Mg3Ag4Al4 (Immm, No. 71) by r2SCAN meta-GGA -> B0 75 GPa
Ca2Ir3CuSn4 (P-4m2, No. 115) by r2SCAN meta-GGA -> formation energy per atom -0.43 eV per atom
MoPt12 (Im-3, No. 204) by r2SCAN meta-GGA -> D_calc 19.66 g cm⁻³, avg. NN distance rNN 2.668 Å, cell parameter a 7.439 Å, average nearest-neighbor distance at the 11-coordinate Pt site 2.777 Å
nickel diselenide (P-3m1, No. 164) by r²SCAN+rVV10 -> mean Ni Bader volume 10.4 Å^3, mean Se Bader volume 21.9 Å^3
AuRhS2 (R-3m) by r2SCAN meta-GGA -> ⟨ε∞⟩ 12.38, zero-frequency electronic refractive index (directional average) 3.519
AgPd4Te8 (F-43m, No. 216) by r²SCAN+rVV10 -> ħω_p 2.89 eV, Fermi velocity vF (rms) 4.03 ×10⁵ m/s, λ × ρ0 24.6 ×10⁻¹⁶ Ω m²
Hg2Cd2ZnSe5 (I-4m2) by r²SCAN+rVV10 -> G-modulus 15 GPa, elastic modulus (E) 42 GPa
LiSrLuS3 (C2/m) by HSE06 hybrid DFT -> theoretical min. direct gap 2.87 eV, theoretical fundamental gap including spin–orbit effects 2.64 eV
ZrRh4Sn6 (I-42m, No. 121) by r2SCAN meta-GGA -> free-carrier plasma energy without interband screening 2.73 eV, smallest principal value of unscreened ħω_p 2.43 eV, lowest plasmon energy ħω_pl 14.56 eV, absorptance averaged over the solar spectrum in the opaque limit 50 %, VLT (10 nm film) 22 %, spectral width of the hyperbolic regime 0.00 eV
AlPd2 (I4/mmm) by DFT (PBEsol) -> lowest zone-centre optic mode frequency (negative when imaginary) 121.8 cm⁻¹
24R-silicon carbide (R3m, No. 160) by r2SCAN meta-GGA -> theoretical energy band gap 2.09 eV [lab value: band gap 2.73 eV (24-layer polytype, the lowest indirect exciton gap, at an unstated temperature)]
vertical LaOBr/HfS3 heterostructure of monolayers by r²SCAN+rVV10 with HSE06 band edges -> band offset CBM(LaOBr) − CBM(HfS3) 2.27 eV